| Formula | Symmetry | System | lab value | Theory | Remark | Result |
|---|---|---|---|---|---|---|
| CuNiF4 | P-421m | - | - | DFT-r2SCAN | - | largest atomic magnetic moment 1.69 Bohr magnetons; magnetisation μ_0M 0.00 T; ferromagnetic stabilization energy relative to the lowest competing magnetic order -25 meV per magnetic atom |
| hexagonal Tc₂Pt | P-62m | - | - | DFT-PBE | - | density 14.77 g/cc; E_hull (compound itself excluded from the hull) 83 meV per atom; cohesive energy 6.61 eV per atom; N(E_F) 0.87 per eV per atom |
| orthorhombic BaSrI₃ | Cmc2₁ | - | - | DFT-r2SCAN | - | density 4.58 g/cc; E_hull (compound itself excluded from the hull) 33 meV per atom; cohesive energy 3.33 eV per atom |
| rhombohedral Ba₂NH | R-3m | -0.5% equibiaxial strain in (0001) | - | DFT-PBEsol | - | strain perpendicular to the (0001) plane 0.363 % |
| full-Heusler LiIrGa₂ | - | - | - | DFT-PBE | - | magnetization M 0.00 Bohr magnetons per atom |
| tetragonal ScAg₂ | I4/mmm | - | - | DFT-PBEsol | - | resistivity ρ at 300 K 9.1 micro-ohm cm |
| Lu2O2IBr | P21/m | - | - | HSEsol | - | calculated band-gap energy 4.33 eV |
| monoclinic SbCl | P2₁/m | - | - | r2SCAN+D4 | - | magnetization M 0.00 Bohr magnetons per atom |
| CsCl-type CaPd | Pm-3m | - | - | WC | doubtful | mean carrier speed at the Fermi energy 4.490 10⁵ m/s |
| tetragonal SrSiN₂ | I-42d | - | - | DFT-r2SCAN | - | density 4.54 g/cc; E_hull (compound itself excluded from the hull) 58 meV per atom; cohesive energy 5.34 eV per atom |
| PbCl2-type BaI₂ | - | uniaxial strain ∥ [100]: +1.5% | - | DFT-PBE | - | lowest ω_opt(Γ) (< 0 if imaginary) 15.95 cm⁻¹; average high-frequency dielectric constant 4.203 |
| orthorhombic CdInBr₃ | Pnma | - | - | r2SCAN+rVV10 | - | average volume per atom 29.4 Å³/atom |
| YTi2Ga4 | I4/mmm | - | - | r2SCAN+rVV10 | - | formation energy from the elements -0.62 eV per atom |
| hexagonal HfP₂ | P6/mmm | - | - | DFT-PBE | - | calculated band-gap energy 0.00 eV |
| rhombohedral RbLiPb₂Te₃ | R3m | gap: HSE06, wavelength: 589, thickness: 500 | - | r2SCAN+rVV10 with independent particles and HSE06's gap, where absorption reaches 1 per μm | by direct transitions alone, 0.07 eV above the indirect gap | E(α = 1 μm⁻¹) 2.00 eV |
| rock salt LaSb | Fm-3m | -3% equibiaxial strain in (001) | unstrained LaSb (Fm-3m): volume 33.93 Å³/atom (diffraction) | DFT-PBEsol | - | average volume per atom 31.8 Å³/atom |
| Na3Al3(PO4)4 | P-1 | - | - | DFT-r2SCAN | - | density 3.12 g/cc; E_hull (compound itself excluded from the hull) 46 meV per atom; cohesive energy 5.51 eV per atom |
| monoclinic MgFe₂TeCl₄ | C2 | double counting: following, kelvin: 600 | - | PBEsol+DMFT at 600 K | - | minimum of the magnetic-ion character at the VBM and at the CBM (DMFT, 0 if gapless or if the gap is set by a wide band) 61 % |
| rhombohedral InGeTe₃ | R-3 | - | - | r2SCAN+rVV10 | - | maximum eigenvalue of the hole effective-mass tensor 1.01 m_e; vertical energy spacing from the valence band edge to the next band below 0.43 eV; minimum CB to CB+1 separation ΔE_min around the CBM 0.38 eV; smallest separation ΔE_min to the next band for near-edge hole states 0.00 eV; p-type Fermi surface complexity factor N_v*K* 12.8 |
| rhombohedral Hf₃TiC₂N₂ | R3m | neutral vacancy on the Hf sublattice (site 1 of 3), calculated in a cell of 32 atoms | - | DFT-PBEsol | - | D(E) averaged from about 0.4 eV below to about 0.4 eV above E_F 0.189 states/eV per atom |
| LiSr4B3N6 | Im-3m | - | - | r2SCAN+rVV10 | - | formation energy from the elements -1.32 eV per atom |
| monoclinic Lu₄Ag₄O₉ | Cm | - | - | DFT-r2SCAN | - | density 8.48 g/cc; cohesive energy 5.48 eV per atom |
| hexagonal La2O3 | P-3m1 | -1.2% uniaxial strain along [0001] | - | PET-MAD-S 1.6 (machine-learned potential) | - | lattice thermal conductivity at 300 K, averaged over x, y and z 3.576 W/(m·K); lattice thermal conductivity perpendicular to the c axis at 300 K 3.751 W/(m·K); lattice thermal conductivity κ_L along c at 300 K 3.225 W/(m·K); mean phonon thermal conductivity κ_ph at 300 K, excluding phonon-isotope scattering 3.577 W/(m·K) |
| GeSn3O4 | Cm | - | - | HSE06@PBE | - | calculated band-gap energy 2.19 eV |